DFT results

We ran DFT (PBE) on S_P in NaMnP [P4/nmm, #129] (x_S = 12.5%) and found that its unit-cell edge length a is 3.746 Å, its lattice constant c is 7.101 Å, its average distance from the dopant site to its 4 nearest neighbors is 2.292 Å and its change in cell volume per atom is -0.245 %.

We ran r2SCAN meta-GGA on Rb5AgTe3 [P-62m, #189] (pressurized to 4 GPa) and found that its unit-cell edge length a is 9.251 Å, its lattice constant c is 4.481 Å, its mass density is 4.590 g/cm^3, its mean NN distance is 3.139 Å, its d_min(Te–first shell) is 2.742 Å and its maximum first-shell Te–neighbour separation r_max is 2.742 Å.

We ran DFT (PBE) on Zn_Ga in CaGaGeH [P3m1, #156] (1 out of 9) and found that its unit-cell edge length a is 4.161 Å, its lattice constant c is 4.814 Å, its mean dopant–nearest-neighbour distance is 1.746 Å and its change in cell volume per atom is -0.198 %.

We ran DFT (PBE) on PtNi3SiGe3 [Pm] and found that its unit-cell edge length a is 5.430 Å, its b is 3.516 Å, its lattice constant c is 5.934 Å, its mass density is 9.044 g/cm^3, its mean NN distance is 2.380 Å and its conventional-cell β is 90.11 degrees.

We ran DFT (PBEsol) on CdZn3Se4 [Cm, #8] and found that its unit-cell edge length a is 15.08 Å, its b is 4.053 Å, its lattice constant c is 7.045 Å, its mass density is 5.436 g/cm^3, its mean NN distance is 2.466 Å and its conventional-cell β is 117.7 degrees.

When Hg3Zn2SeTe4 [R3m] is calculated with DFT (PBEsol), the unit-cell edge length a is 4.420 Å, the lattice constant c is 54.38 Å, the mass density is 7.157 g/cm^3, the mean NN distance is 2.675 Å and the minimum interatomic distance is 2.617 Å.

When SnSi2 [Imma] is calculated with DFT (PBE), the unit-cell edge length a is 4.075 Å, the b is 12.44 Å, the lattice constant c is 5.871 Å, the mass density is 3.903 g/cm^3, the mean NN distance is 2.453 Å and the mean Si–neighbor distance (4 nearest neighbors) is 2.456 Å.

We ran DFT (PBEsol) on P_B (site 1 of 2) in ScTaB4 [Pmmm, #47] (x_P = 25%) and found that its unit-cell edge length a is 3.188 Å, its b is 3.476 Å, its lattice constant c is 5.688 Å, its average distance from the dopant site to its 3 nearest neighbors is 1.983 Å and its change in cell volume per atom is 13.58 %.

When WMoO6 [P4cc, #103] is calculated with DFT (PBE), the unit-cell edge length a is 5.266 Å and the lattice constant c is 8.160 Å.

Experiment gives PtZn (P4/mmm) at ambient pressure a = 2.864, c = 3.51 Å (diffraction). When L10 PtZn [P4/mmm] (at 2.5 GPa) is calculated with DFT (PBEsol), the unit-cell edge length a is 2.828 Å, the lattice constant c is 3.456 Å, the mass density is 15.65 g/cm^3, the mean NN distance is 2.643 Å, the d_min(Zn–first shell) is 2.643 Å and the maximum first-shell Zn–neighbour separation r_max is 2.828 Å.

When TiRhCoAl [P4mm, #99] is calculated with DFT (PBEsol), the unit-cell edge length a is 3.002 Å, the lattice constant c is 5.754 Å, the mass density is 7.582 g/cm^3 and the mean NN distance is 2.534 Å.

In experiments on La (Fm-3m), a = 5.307 Å (cF4) and the density is 6.15 g/cm³ (fcc, 293 K). When β-lanthanum is calculated with DFT (PBEsol), the unit-cell edge length a is 5.107 Å, the mass density is 6.925 g/cm^3, the mean NN distance is 3.612 Å, the d_min(La–first shell) is 3.612 Å and the maximum first-shell La–neighbour separation r_max is 3.612 Å.

In experiments on MgGeO3 (R-3) at ambient pressure, a = 4.937, c = 13.741 Å (298 K, X-ray powder diffraction). In experiments on MgGeO3 (ilmenite, R-3) at ambient pressure, the density is 4.97 g/cm³. We ran DFT (PBEsol) on ilmenite-type magnesium metagermanate (pressurized to 12 GPa) and found that its unit-cell edge length a is 4.880 Å, its lattice constant c is 13.40 Å, its mass density is 5.225 g/cm^3, its mean NN distance is 1.869 Å, its d_min(Ge–first shell) is 1.843 Å and its maximum first-shell Ge–neighbour separation r_max is 1.938 Å.

In experiments on KMgP (P4/nmm), a = 4.446, c = 7.544 Å. When KMgP [P4/nmm, #129] is calculated with DFT (PBEsol), the unit-cell edge length a is 4.420 Å, the lattice constant c is 7.529 Å, the mass density is 2.131 g/cm^3, the mean NN distance is 2.877 Å and the mean P–neighbor distance (4 nearest neighbors) is 2.625 Å.

Measurements on BP (cubic, F-43m) at ambient pressure find a = 4.54 Å. Measurements on BP (sphalerite, F-43m) at ambient pressure find a density of 2.97 g/cm³ (theoretical (X-ray) density). We ran DFT (PBEsol) on zinc blende boron phosphide (pressurized to 20 GPa) and found that its unit-cell edge length a is 4.375 Å, its mass density is 3.314 g/cm^3, its mean NN distance is 1.895 Å, its d_min(B–first shell) is 1.895 Å, its maximum first-shell B–neighbour separation r_max is 1.895 Å and its (V − V0)/V0 is -9.372 %.

When Mg_Sc (site 3 of 3) in InSc3N4 [Pmm2, #25] (+2% in-plane biaxial strain, (001)-oriented (hexagonal parent {10-10}), doping level 1 in 12) is calculated with DFT (PBE), the unit-cell edge length a is 3.819 Å, the b is 4.669 Å, the lattice constant c is 6.333 Å, the average distance from the dopant site to its 5 nearest neighbors is 2.239 Å and the change in cell volume per atom is -0.280 %.

We ran DFT (PBE) on Si substituting for Ge in HfGeO4 [Cmmm] (1 in 4) and found that its unit-cell edge length a is 6.523 Å, its b is 6.672 Å, its lattice constant c is 3.056 Å, its average distance from the dopant site to its 6 nearest neighbors is 1.858 Å and its change in cell volume per atom is -2.060 %.

We ran DFT (PBEsol) on Pb_Zr in HfZrN2 [P4/mmm, #123] (+1% equibiaxial strain parallel to (001), Pb doping level 12.5%) and found that its unit-cell edge length a is 3.232 Å, its lattice constant c is 4.566 Å, its average distance from the dopant site to its 6 nearest neighbors is 2.391 Å and its change in cell volume per atom is 1.106 %.

Experimentally, BaS (Fm-3m) has a = 6.38 Å (cF8) and a density of 4.36 g/cm³. We ran DFT (PBEsol) on rock salt barium sulfide and found that its unit-cell edge length a is 6.343 Å, its mass density is 4.409 g/cm^3, its mean NN distance is 3.171 Å and its mean S–neighbor distance (6 nearest neighbors) is 3.171 Å.

We ran DFT (PBEsol) on Al_Zn (site 4 of 4) in MgZn2O3 [P3m1, #156] (1 out of 12) and found that its unit-cell edge length a is 3.262 Å, its lattice constant c is 15.45 Å, its average distance from the dopant site to its 4 nearest neighbors is 1.804 Å and its change in cell volume per atom is 0.026 %.

As measured, LiC (Immm) has a = 3.656, b = 4.834, c = 5.442 Å (single crystal, powder X-ray diffraction, on the paper's own axes). As measured, unstrained LiC (orthorhombic, Immm) has a density of 1.31 g/cm³ (X-ray). When LiC [Immm, #71] ((001)-plane biaxial strain: -0.8%) is calculated with DFT (PBEsol), the unit-cell edge length a is 3.544 Å, the b is 4.767 Å, the lattice constant c is 5.318 Å, the mass density is 1.401 g/cm^3, the mean NN distance is 1.712 Å and the d_min(C–first shell) is 1.258 Å.

We ran DFT (PBEsol) on Mg2InB6 [Cmmm, #65] and found that its unit-cell edge length a is 3.118 Å, its b is 5.393 Å, its lattice constant c is 10.66 Å, its mass density is 4.230 g/cm^3, its mean NN distance is 2.036 Å and its mean In–neighbor distance (12 nearest neighbors) is 2.612 Å.

We ran DFT (PBE) on Na2SO [P31m, #157] ((0001)-plane biaxial strain: +1%) and found that its unit-cell edge length a is 7.247 Å, its lattice constant c is 4.819 Å, its mass density is 2.137 g/cm^3, its mean NN distance is 2.057 Å, its d_min(Na–first shell) is 2.288 Å and its maximum first-shell Na–neighbour separation r_max is 2.506 Å.

In the lab, TiC (Fm-3m) at ambient pressure shows a = 4.326 Å and a density of 4.91 g/cm³ (293 K). We ran DFT (PBEsol) on rock salt titanium carbide [Fm-3m, #225] (pressurized to 3 GPa) and found that its unit-cell edge length a is 4.277 Å, its mass density is 5.083 g/cm^3, its mean NN distance is 2.139 Å, its d_min(C–first shell) is 2.139 Å, its maximum first-shell C–neighbour separation r_max is 2.139 Å and its (V − V0)/V0 is -1.088 %.

We ran DFT (PBE) on a 2D sheet of BiSb3Te6 and found that its unit-cell edge length a is 4.338 Å, its b is 7.520 Å and its thickness between the outermost atoms is 7.479 Å.

We ran DFT (PBE) on V2Rh2Pd [Cmcm, #63] and found that its unit-cell edge length a is 13.76 Å, its b is 4.705 Å and its lattice constant c is 4.363 Å.

We ran DFT (PBEsol) on In_Al (next to 4 Ag and 8 Al) in AgAl3 [Cmmm, #65] (1 out of 24) and found that its unit-cell edge length a is 5.674 Å, its b is 8.044 Å, its lattice constant c is 2.897 Å, its average distance from the dopant site to its 12 nearest neighbors is 2.922 Å and its change in cell volume per atom is 1.510 %.

In the lab, NaInSe2 (R-3m) shows a = 3.972, c = 20.89 Å (CsCl2I type). When NaInSe2 [R-3m, #166] is calculated with DFT (PBEsol), the unit-cell edge length a is 3.970 Å, the lattice constant c is 20.91 Å, the mass density is 5.161 g/cm^3 and the mean NN distance is 2.822 Å.

Experimentally, RhTe (P63/mmc) has a = 3.99 Å (NiAs type). When NiAs-type rhodium monotelluride is calculated with DFT (PBEsol), the unit-cell edge length a is 4.011 Å, the lattice constant c is 5.594 Å, the mass density is 9.822 g/cm^3 and the mean NN distance is 2.705 Å.

We ran DFT (PBEsol) on HfSiC2 [P3m1, #156] (uniaxial [1-100] strain of +1%) and found that its unit-cell edge length a is 3.386 Å, its lattice constant c is 5.300 Å, its mass density is 7.318 g/cm^3, its mean NN distance is 1.948 Å, its d_min(C–first shell) is 1.853 Å and its maximum first-shell C–neighbour separation r_max is 2.228 Å.

In the lab, ZnSnAs2 (I-42d) shows a = 5.851, c = 11.704 Å (chalcopyrite, 298 K) and a density of 5.53 g/cm³ (298 K, pycnometry). We ran DFT (PBEsol) on chalcopyrite zinc tin arsenide [I-42d, #122] and found that its unit-cell edge length a is 5.845 Å, its lattice constant c is 11.75 Å, its mass density is 5.527 g/cm^3 and its mean NN distance is 2.495 Å.

We ran DFT (PBEsol) on ZnNi2O4 [Imma, #74] (uniaxial [100] strain of -1.5%) and found that its unit-cell edge length a is 5.631 Å, its b is 5.759 Å, its lattice constant c is 8.360 Å, its mass density is 6.047 g/cm^3, its mean NN distance is 1.916 Å and its d_min(O–first shell) is 1.903 Å.